Computed values

ZrVB2 (space group P4/mmm); GGA-PBEsol; calculated band gap E_g 0.00 eV
scandium aluminum nitride (ScAlN₂) (space group P3m1); GGA-PBEsol; V/N 12.2 Å³/atom
mercury telluride (Hg₉Te) (space group P2₁); r2SCAN, from the Fermi surface; mean free-carrier plasma frequency ω_pl 2.33 eV
thallium copper hafnium sulfide (TlCuHfS₃) (space group Cmcm); Boltzmann equation in r2SCAN; directionally averaged lattice thermal conductivity κ_L at room temperature from the r2SCAN phonon BTE 1.57 W/(m K)
calcium magnesium nitride (Ca₃MgN) (space group P6₃/mmc); r2SCAN+rVV10; density ρ 1.93 g/cm3; cohesive energy (E_coh) 3.21 eV/atom
w-BN (space group P63mc), +0.75% biaxial strain in the (0001) plane; GGA-PBE; lowest Γ-point phonon frequency excluding acoustic modes (imaginary reported as negative) 473.9 cm⁻¹
Mg-Hg-Cd compound Mg₆HgCd₂ (space group P-62m); r²SCAN; density ρ 4.94 g/cm3; signed distance to the hull of all other phases (positive above) -2 meV per atom; cohesive energy (E_coh) 1.57 eV/atom; total DOS at the Fermi energy 0.28 per eV per atom
Sr-Ca-Pd compound SrCa₇Pd₂ (space group C2/m); r2SCAN, for the best-conducting or the mean polarisation; lowest plasmon energy (best-conducting or mean polarization) 9.13 eV
CuGeO₃ (space group P4/m); r²SCAN; calculated minimum vertical gap between the valence and conduction bands 1.97 eV; vs experimental value: CuGeO3 (dehydrated dioptase type, R-3): band gap 3.47 eV (powder, 300 K, UV-VIS reflectance)
gallium aluminum nitride (GaAlN₂) (space group R-3m), -1% biaxial strain in the (11-20) plane; PET-OMat-S (machine-learned potential); V/N 8.9 Å³/atom
Mn₂Ba₅Te₂F₁₀ (space group R-3m); r²SCAN; density ρ 4.79 g/cm3; signed distance to the hull of all other phases (positive above) 34 meV per atom; cohesive energy (E_coh) 4.97 eV/atom
rhombohedral Sb₂Te₃, nanosheet, 1 layer; PBE+D3(BJ); energy of cleavage 0.47 J/m2
CuDy₃GeSe₇ (space group P6₃); r²SCAN; max. k_t² 21.3 %; maximum longitudinal piezoelectric strain coefficient 61.0 pC/N; e_33,max 1.49 C m⁻²; maximum effective transverse piezoelectric coefficient e31,f 1.54 C m⁻²; maximum longitudinal piezoelectric voltage coefficient 243.7 mV m/N; maximum energy harvesting figure of merit e31,f²/ε 12.5 GPa
3R-AlCuO₂; B3LYP; calculated band gap E_g 3.96 eV
Au-Cu-Sn compound AuCuSn₈ (space group C222), (0 1 0) face, 6.1 Å film; SevenNet-l3i5 (machine-learned potential); γ_surf 0.20 J/m2
cesium zirconium fluoride (Cs₂ZrF₆) (space group Fm-3m); GGA-PBE; V/N 23.8 Å³/atom; vs experimental value: Cs2ZrF6 (P-3m1): volume 19.81 Å³/atom (diffraction)
2H-SiC, +1.5% shear strain between [0001] and [11-20]; GGA-PBEsol; mean NN distance 1.878 Å; minimum first-shell distance around Si 1.878 Å; longest Si bond length in the first coordination shell 1.896 Å
Th-Pa-Co-Sn compound ThPa₃Co₄Sn₄ (space group R3m); r²SCAN; density ρ 10.29 g/cm3; signed distance to the hull of all other phases (positive above) 2 meV per atom; cohesive energy (E_coh) 5.15 eV/atom; total DOS at the Fermi energy 0.55 per eV per atom
gamma-CuBr (space group F-43m), at 0.5 GPa; PBE+D3; V/N 22.6 Å³/atom; vs experimental value: CuBr (F-43m) at ambient pressure: volume 23.03 Å³/atom (diffraction)
manganese vanadium fluoride (Mn₂VF₆) (space group P-31m); HSE06; site magnetic moment (max.) 4.28 μ_B; J_s 0.71 T; energy change from FM to the most stable non-FM ordering -10 meV per magnetic atom
C54 TiSi2 (space group Fddd); GGA-PBEsol; V/N 13.8 Å³/atom; vs experimental value: volume 14.14 Å³/atom (diffraction)
CrSr₂SbO₆ (space group Fm-3m); GGA-PBE; formation energy per atom -2.20 eV/atom
CrBr3 (space group R-3); rev-vdW-DF2; net magnetization 0.75 μ_B/atom; vs experimental value: saturation moment per atom 0.75 μB
rubidium palladium fluoride (Rb₂PdF₅) (space group P4/mmm); HSE06; site magnetic moment (max.) 0.57 μ_B; J_s 0.00 T